Calculated properties

We ran HSE06 on a (110)-oriented film of AgAuHf (ca. 8 Å thick, outermost silver exchanged for copper) and found that its electron work function is 4.3 eV. When rhombohedral Al2Cr5C3(0001) surface (R-3m, #166) (top layer Cr, then C and Cr) is calculated with r²SCAN, the electron work function is 4.9 eV. When tetragonal NiNb4Si(101) surface (P4/mcc, #124) (top layer 2 Nb, then NiSi) is calculated with r²SCAN, the electron work function is 4.0 eV. When the (110) surface of Mg2Ga2Al3 (C2/m) (11.2 Å film) is calculated with LDA, the electron work function is 3.8 eV. When tetragonal Mn4N3(110) surface (P4/mmm, #123) is calculated with r²SCAN, the electron work function is 3.5 eV. When tetragonal InPtMg(100) surface (I4mm, #107) (slab thickness = 13.9 Å) is calculated with r2SCAN+SOC, the electron work function is 3.9 eV. When the (10-13) surface of Zr2NbB6 (P6/mmm) is calculated with r²SCAN, the electron work function is 4.2 eV. We ran r²SCAN on cubic CdCu4Yb(111) surface (F-43m, #216) (top layer half a layer of Cd, then Cu) and found that its electron work function is 3.9 eV. When tetragonal Zn4PtHf5(101) surface (P4/mmm, #123) (slab thickness = 12.9 Å) is calculated with r2SCAN+D3(BJ)-ATM+SOC, the electron work function is 4.1 eV. When hexagonal Au2PdLa3Mg3(10-10) surface (P-62m, #189) (slab thickness = 13.4 Å) is calculated with r²SCAN, the electron work function is 2.8 eV. We ran SCAN+rVV10 on tetragonal AuMoZr2(110) surface (P4/mmm, #123) (slab thickness = 7.2 Å) and found that its electron work function is 4.2 eV. When orthorhombic Co5B16(101) surface (Pmma, #51) (top layer B, then B, Co (out of CoB2), B (out of CoB) and B) is calculated with r²SCAN, the electron work function is 5.1 eV. When hexagonal IrRu5(10-10) surface (P-62m, #189) (slab thickness = 4.0 Å) is calculated with r²SCAN, the electron work function is 4.4 eV. We ran r²SCAN on orthorhombic Ga3Fe2Mn(131) surface (Cmmm, #65) and found that its electron work function is 4.6 eV. When the (112) surface of tetragonal Mn3Si (trimanganese silicide) (I4/mmm, #139) is calculated with r²SCAN, the electron work function is 4.6 eV. As measured, TiTe2 (1T-CdI2 type, P-3m1) has a work function of 5.5 eV ((001) face, very-low-energy electron diffraction). When a two-dimensional crystal of rhombohedral TiTe2 (titanium ditelluride) (R-3m, #166) (N = 2 layers) is calculated with HSE06+D3(BJ) (remark: doubtful), the electron work function is 4.8 eV. When tetragonal SnNb2ZrH6(001) surface (I4/mmm, #139) is calculated with r²SCAN, the electron work function is 5.0 eV. When tetragonal Al2Pd2Sr(103) surface (I4/mmm, #139) is calculated with r²SCAN, the electron work function is 3.7 eV. We ran r²SCAN on the (100) surface of tetragonal NiTe (nickel(II) telluride) (I4/m, #87) (slab thickness = 4.5 Å) and found that its electron work function is 4.7 eV. When hexagonal Ni5Si3(11-22) surface (P6_3/mcm, #193) (non-spin-polarized) is calculated with r²SCAN, the electron work function is 4.9 eV. We ran PBEsol on rhombohedral Pd2PtGe4(11-20) surface (R-3m, #166) (slab thickness = 7.9 Å) and found that its electron work function is 4.7 eV. We ran PBEsol on tetragonal Al2Rh2Ca(100) surface (P4/mbm, #127) (slab thickness = 7.4 Å) and found that its electron work function is 4.5 eV. When orthorhombic PtRh2(100) surface (Pnma, #62) (slab thickness = 5.4 Å) is calculated with HSE12s, the electron work function is 5.0 eV. When orthorhombic Al5Ga4(110) surface (Cmmm, #65) (top layer Ga, then Al) is calculated with r²SCAN, the electron work function is 4.1 eV.